compound; space group; case; experiment; method; remark; result
SrAsSe₂F; P4/nmm; -; -; r2SCAN+rVV10; -; "layer strain when freed -0.2 %; layer spacing in the crystal 14.12 Å; shortest contact between layers 3.32 Å"
a-S₀.₈₂Ge₀.₁₈; -; -; -; r2SCAN+rVV10; a learned potential made the glass; density 2.36 g/cm³
Ni₂Al₃; I4/mmm; +2.4% uniaxial strain along [100]; -; r2SCAN meta-GGA; -; "density of states within about 0.2 eV of the Fermi level 0.248 states/eV per atom; energy relative to the unstrained cell 1.518 meV/atom; uniaxial stress, positive in tension 1.696 GPa"
GaP(111)A covered by hexagonal ZnS(0001)B [4H polytype], lattice match 2; -; -; the interface of ZnS with GaP: valence band offset = 0.83 eV (GaP's edge is the higher); r2SCAN+rVV10 with HSE06 band edges; -; "valence offset (film less substrate) -0.694 eV; conduction offset (film less substrate) 0.535 eV"
Sc₂ZrAu₂; P4/mbm; -; -; r2SCAN meta-GGA; -; "electrons per atom (filled shells, Sc 3d) 1.9; band centre from the Fermi level (filled shells, Sc 3d) -1.93 eV; electrons per atom (filled shells, Zr 4d) 3.1; band centre from the Fermi level (filled shells, Zr 4d) -1.15 eV; electrons per atom (filled shells, Au 5d) 9.5; band centre from the Fermi level (filled shells, Au 5d) -5.24 eV"
C₇H₁₀CoN₂O₁₁; P-1; -; -; r2SCAN+U+rVV10 shifted to the HSE06 gap; -; "refractive index at 589 nm (at 19° from a) 1.57; refractive index at 589 nm (at 36° from b) 2.00; refractive index at 589 nm (at 34° from c) 2.45"
TaOI₂Br; C2/m; -; -; HSE06+D3; -; "calculated least direct gap 1.98 eV; density 6.28 g/cm³; energy above competing phases 8 meV/atom"
Lu₂ScAlO₆; P2₁/c; -; -; r2SCAN0; -; volume 10.8 Å³ per atom
NaLiBi₂O₆; P-1; -; -; HSE06 hybrid DFT; -; calculated band gap 2.73 eV
galaxite (MnAl₂O₄); -; -; C44 = 124.9 GPa (single crystal, Brillouin scattering); SCAN; -; "elastic constant C33 281 GPa; elastic constant C44 105 GPa; elastic constant C66 105 GPa"
MgCrF6; R-3; -; -; r2SCAN+U; -; "highest phonon frequency 724 cm-1; highest longitudinal phonon frequency at gamma 724 cm-1; mean phonon frequency 326 cm-1; Debye temperature of the mean phonon frequency 625 K; widest phonon gap 22 cm-1; zero point energy 60.6 meV/atom"
Mg₅Sn₆; Immm; -; -; r2SCAN meta-GGA; -; "mean Bader basin volume (Mg) 7.6 Å³; mean Bader basin volume (Sn) 38.8 Å³"